[r²SCAN] FeV5Si2 (No. 115): largest local spin moment inside an integration sphere = 1.25 μB
[r2SCAN+U] Mn3Na2Cl8 (No. 166): largest local spin moment inside an integration sphere = 4.51 μB
[r²SCAN] CrRu2Sb (No. 225): largest local spin moment inside an integration sphere = 3.03 μB
[r2SCAN+U] TaCrCa2O6 (No. 14): largest local spin moment inside an integration sphere = 2.40 μB, splitting between spin-up and spin-down bands averaged over the top 1 eV of filled states = 0.012 eV, mean spin-splitting energy over the first 1 eV of the unoccupied bands = 0.020 eV, energy by which the best altermagnetic configuration is favored over the best non-altermagnetic one = 0.2 meV per magnetic atom
[r²SCAN] CoTi3Se6 (R-3): largest local spin moment inside an integration sphere = 1.86 μB
[r²SCAN] CsCuF5 (Immm): largest local spin moment inside an integration sphere = 0.37 μB
[r²SCAN] CuCo2Y6 (No. 71): largest local spin moment inside an integration sphere = 1.09 μB
[r²SCAN] Pt9Ni2Cr (No. 123): largest local spin moment inside an integration sphere = 3.15 μB
[r²SCAN] OsAg3I2F6 (No. 12): largest local spin moment inside an integration sphere = 1.40 μB
[r2SCAN+U+rVV10] N2H8Cu3P4O12F4 (No. 14): largest local spin moment inside an integration sphere = 0.77 μB, splitting between spin-up and spin-down bands averaged over the top 1 eV of filled states = 0.014 eV, mean spin-splitting energy over the first 1 eV of the unoccupied bands = 0.003 eV, energy by which the best altermagnetic configuration is favored over the best non-altermagnetic one = 0.0 meV per magnetic atom
[r2SCAN+U] PuGaRb2Br6 (No. 14): largest local spin moment inside an integration sphere = 4.81 μB, energy by which the best altermagnetic configuration is favored over the best non-altermagnetic one = -0.3 meV per magnetic atom
[r2SCAN+U] alpha-Fe2O5P: largest local spin moment inside an integration sphere = 3.89 μB, splitting between spin-up and spin-down bands averaged over the top 1 eV of filled states = 0.005 eV, mean spin-splitting energy over the first 1 eV of the unoccupied bands = 0.005 eV, energy by which the best altermagnetic configuration is favored over the best non-altermagnetic one = 12 meV per magnetic atom [measured: ordered moment 4.22 μB (for Fe, the larger of two iron sites, at 12.1 K)]
[r²SCAN] Al5InTi6 (No. 71): largest local spin moment inside an integration sphere = 0.32 μB
[r²SCAN] SnPt6Ni (No. 123): largest local spin moment inside an integration sphere = 1.32 μB
[r2SCAN+U] MnSe3O9 (No. 9): largest local spin moment inside an integration sphere = 4.24 μB, energy by which the best altermagnetic configuration is favored over the best non-altermagnetic one = -0.3 meV per magnetic atom
[r²SCAN] La7Ge3 (No. 186): largest local spin moment inside an integration sphere = 0.30 μB, splitting between spin-up and spin-down bands averaged over the top 1 eV of filled states = 0.011 eV, mean spin-splitting energy over the first 1 eV of the unoccupied bands = 0.011 eV, maximum current spin polarization = 0.0 %, energy by which the best altermagnetic configuration is favored over the best non-altermagnetic one = 47 meV per magnetic atom
[r²SCAN] FeTaGe (No. 62): largest local spin moment inside an integration sphere = 2.51 μB, splitting between spin-up and spin-down bands averaged over the top 1 eV of filled states = 0.089 eV, mean spin-splitting energy over the first 1 eV of the unoccupied bands = 0.060 eV, energy by which the best altermagnetic configuration is favored over the best non-altermagnetic one = 14 meV per magnetic atom
[r²SCAN] Mn4NiAl5 (P4/mmm): largest local spin moment inside an integration sphere = 3.14 μB
[r2SCAN+rVV10] PuIn3Sc2Te6 (No. 12): largest local spin moment inside an integration sphere = 5.04 μB
[r2SCAN+U] Np2KRb2O7 (No. 2): largest local spin moment inside an integration sphere = 1.66 μB
[r²SCAN] Cr2Sc2C3 (No. 12): largest local spin moment inside an integration sphere = 0.83 μB
[r²SCAN] VNiSb (P4/nmm): largest local spin moment inside an integration sphere = 1.43 μB
[r2SCAN+rVV10] NbCrSe4 (No. 10): largest local spin moment inside an integration sphere = 2.70 μB
[r²SCAN] RbOsF8 (P4/nmm): largest local spin moment inside an integration sphere = 0.47 μB
[r²SCAN] RbGd2F7 (Cmmm): largest local spin moment inside an integration sphere = 6.85 μB
[r2SCAN+U] FeNa3B4O9 (No. 11): largest local spin moment inside an integration sphere = 3.79 μB
[r²SCAN] Ga3Pd12Mn (No. 123): largest local spin moment inside an integration sphere = 4.10 μB
[r2SCAN+rVV10] PuPa3Cs4S12 (No. 229): largest local spin moment inside an integration sphere = 3.56 μB
[r2SCAN+rVV10] PaLiRbSe3 (No. 63): largest local spin moment inside an integration sphere = 0.99 μB, energy by which the best altermagnetic configuration is favored over the best non-altermagnetic one = -1.9 meV per magnetic atom
[r²SCAN] wurtz-kesterite SnCoLi2S4: largest local spin moment inside an integration sphere = 2.37 μB, energy by which the best altermagnetic configuration is favored over the best non-altermagnetic one = -1.3 meV per magnetic atom
[r2SCAN+rVV10] Sc2CaI6 (No. 2): largest local spin moment inside an integration sphere = 0.66 μB
[r²SCAN] Ta3Ti4 (No. 11): largest local spin moment inside an integration sphere = 0.67 μB